G-phase Hf<sub>6</sub>Co<sub>16</sub>Ge<sub>7</sub> was studied in r²SCAN, where its net magnetic moment μ equals 0.00 μ_B/atom.
AcTeSe in No. 129 (wavelength: 1064, thickness: 10) was studied in r²SCAN, where its polarised reflectance contrast ΔR at 1064 nm equals 72 points.
Si: silicon with 1 In and 2 Si added, in charge state +2, structure 5bba5c was studied in r²SCAN, where its energy relative to the initial configuration equals -1.29 eV.
Within r²SCAN, cerium magnesium osmium silicide (CeMgOsSi) in No. 129 is found to have a crystallographic density D<sub>x</sub> of 6.63 g/cm³, a cohesive energy of the solid of 4.98 eV atom⁻¹ and a density of states at the Fermi level of 0.85 per eV per atom.
Within r²SCAN, sodium bismuth cadmium fluoride (NaBiCd<sub>2</sub>F<sub>8</sub>) in No. 139 is found to have a crystallographic density D<sub>x</sub> of 6.23 g/cm³, a decomposition energy ΔE<sub>d</sub> (compound minus competing phases) of -3 meV per atom and a cohesive energy of the solid of 3.67 eV atom⁻¹.
Within GGA-PBEsol, alane in No. 167 (under 4.5 GPa pressure) is found to have a volume per atom of 7.3 Å³ per atom. In experiments on AlH3 (Pnnm) at ambient pressure, the volume is 9.52 Å³/atom (293 K, diffraction).
B2 MgAg ((110) in-plane biaxial strain of +0.8%) was studied in EAM (force field), where its volume per atom equals 19.9 Å³ per atom. When unstrained MgAg (Pm-3m) is measured, the volume is 18.16 Å³/atom (diffraction).
Within GGA-PBE, cesium radium indium telluride (CsRaInTe<sub>3</sub>) in No. 63 is found to have a net magnetic moment μ of 0.00 μ_B/atom.
Mg<sub>9</sub>Se<sub>8</sub>Br<sub>2</sub> in No. 166 was studied in r2SCAN+rVV10, where its volume per atom equals 21.3 Å³ per atom.
Within r2SCAN+D4, averaged at 300 K, mercury bromide (Hg<sub>7</sub>Br<sub>4</sub>) in No. 12 is found to have a mean hole effective mass m<sub>h</sub>* of 0.40 mₑ.
Within GGA-PBEsol, CrSi2 in I4/mmm is found to have an enthalpy of formation of -0.48 eV atom⁻¹. In experiments on CrSi2 (P6222), the formation enthalpy is -23.1 kcal/mol (298 K).
calcium zinc phosphide (CaZn<sub>2</sub>P<sub>2</sub>) in No. 164 (under 20 GPa pressure) was studied in PET-MAD-S 1.6+D3(BJ) (machine-learned potential), where its volume per atom equals 15.5 Å³ per atom. Measurements on CaZn2P2 (P-3m1) at ambient pressure find a volume of 19.31 Å³/atom (diffraction).